Simulation summary

AgTl2ICl6 in #12 by r2SCAN+rVV10 -> closest Ag–Cl contact distance 2.42 angstrom, closest I–Cl contact distance 2.54 angstrom, closest Tl–Cl contact distance 3.02 angstrom
Na4HgO3 in C2/c, (13-1) surface by DFT (r2SCAN) -> surface ionization energy 3.09 eV
In3CuMg in #14 by DFT (r2SCAN) -> abs(CQ) for Cu 3.87 MHz, Cu NQR frequency ν_NQR (highest line) 1.96 MHz
Sr3BaF8 in #221, Li_Sr center by DD-RSH-CAM -> (−/+) CTL above the VBM 3.38 eV, (−/+) CTL below the CBM 9.11 eV
YNi on a β-Ga2O3 (100) substrate by DFT (r2SCAN) -> interface energy per unit area -3.79 J/m^2
Cr3Si in Pm-3n, Na substituting for Cr, 1 in 24 by r2SCAN-L (remark: doubtful: it includes the strain energy of another functional's geometry) -> ΔE_sub 4.18 eV
AlZn3La in #67 by DFT (r2SCAN) -> elastic tensor component C44 61.3 GPa, elastic tensor component C55 60.6 GPa, elastic tensor component C66 62.3 GPa
amorphous Si0.94Ti0.06O1.66N0.226 by hybrid DFT (HSE06) (remark: a learned potential made the glass) -> computed band gap including tail states 3.620 eV
ScHf2Ir2PdBiSb2 in Imm2 by DFT (r2SCAN) -> formation energy per atom -0.95 eV per atom
Cu2AcGeSi in #107 by DFT (r2SCAN) -> bare intraband plasma frequency ħω_p 5.08 eV, minimum unscreened ħω_p over polarizations 4.96 eV, lowest-energy plasmon 14.21 eV, solar energy absorption of an opaque layer 47 %, daylight transmission at 10 nm thickness 29 %, bandwidth of hyperbolic dispersion 0.00 eV
niobium tin carbide MAX phase by DFT (r2SCAN) -> density of states at the Fermi energy including spin-orbit interaction 0.41 per eV per atom
scheelite-type sodium bismuth tungstate in #82 by WC -> computed Eg^dir 3.301 eV [observed: NaBiW2O8 (alloy, I41/a): band gap 3.47 eV (optical absorption)]
CuZrSc in #12 by DFT (r2SCAN) -> site-resolved magnetic moment (Sc) 0.14 Bohr magnetons, site-resolved magnetic moment (Zr) 0.13 Bohr magnetons
Ir2Pr2O7 in #227 by DFT (r2SCAN) -> atomic volume 12.9 Å3/atom
CrNaSeS in #160 by DFT (r2SCAN) -> conduction-band density-of-states effective mass 1.7 m_e, Nc at 300 K 5.6e+19 cm^-3, energy separation to the next conduction band of the same spin 0.75 eV, separation between the spin-up and spin-down conduction band minima 0.54 eV, hole effective mass mh* 3.3 m_e, effective hole mass for density of states calculations 4.4 m_e
C15 ScAl2 in Fd-3m by DFT-PBE -> formation energy per atom -0.48 eV per atom [observed: formation enthalpy -141.6 kJ/mol (reaction calorimetry)]
Mg2BaO3 in #12 by AFQMC on cohesion (against r2SCAN) -> AFQMC correction to the cohesive energy -0.08 eV per atom
Rb2CdF4 in I4/mmm, (001) surface, 20.7 Å film by LDA+SOC -> surface EA 2.37 eV
Ba3As14 in #14, Ge_As center, atomic position 4e: 0.29, 0.5, 0.19 by r2SCAN+rVV10 with HSE06 band edges (remark: further charges may be stable) -> (−/+) CTL above the VBM 0.40 eV, (−/+) CTL below the CBM 1.35 eV
BaSrAgGe3 in Fmmm by DFT (r2SCAN) -> perceptual lightness L* 72, redness (a*) -2, b* value 4, C*ab 4
C8H8N2O2S4Zn in #2 by r2SCAN+rVV10 -> formation energy per atom -0.10 eV per atom
Co6Sc12Sb in #204 by DFT (r2SCAN) -> abs(CQ) for Co 60.7 MHz, Co NQR frequency ν_NQR (highest line) 12.3 MHz, Vzz(Sb) 0.00 ×10²¹ V/m²
Al5AsSb4 in R3m by DFT (r2SCAN) -> orientationally averaged effective hole mass (harmonic average) 0.219 m_e
Al3Rh2NiTiHf2 in #38 by DFT (r2SCAN) -> bulk modulus B0 164 GPa